Calculated properties

[DFT-r2SCAN] Ta₂NbNi₉ in I4/mmm: magnetic moment per atom = 0.00 μB per atom
[SevenNet-0 (machine-learned potential)] 6H-SiC, point defect P_{Si} (site 2 of 3), 1 in 24: energy of substitution = 0.95 eV
[optB88-vdW] ScAl₂N₃ in I-4m2 (remark: doubtful: it includes the strain energy of another functional's geometry): ΔH_f = -1.65 eV atom⁻¹
[DFT (LDA)] HfTiN2 in P-6m2, on the lattice of HfZrN2: DOS within ~0.2 eV of E_F = 0.311 states/eV per atom
[DFT-PBEsol] LaBiIn₂O₆ in R32 (remark: without LO-TO splitting): highest optical phonon frequency at Γ = 622 1/cm
[r2SCAN+rVV10] Cs₆PtS₂ in P-62m: ΔH_f = -0.88 eV atom⁻¹
[PBEsol on HSE06 bands + SOC] β-Mg₂Si: orientation-averaged electron mobility at 300 K = 522.6 cm²/Vs; vs experimental value: electron mobility = 405 cm²/(V s) (300 K, Hall mobility)
[DFT-PBEsol] LiHgP in F-43m: average volume per atom = 18.6 Å^3/atom
[DFT-r2SCAN] V(HF₂)F₂ in C2/m: maximum local magnetic moment = 1.52 μB, volume magnetization μ_0M = 0.00 T, energy change from FM to the most stable non-FM ordering = -78.8 meV per magnetic atom
[DFT-r2SCAN] Pb₃HfSiSe₇ in P6₃: magnetic moment per atom = 0.00 μB per atom
[DFT-r2SCAN] cubic perovskite RbMgF₃ in Pm-3m (remark: without LO-TO splitting): highest optical phonon frequency at Γ = 405 1/cm
[DFT-HSE06] YPtSb in F-43m: theoretical smallest valence-to-conduction band gap at the same k-point = 1.020 eV; vs experimental value: band gap = 0.16 eV (high-temperature resistivity)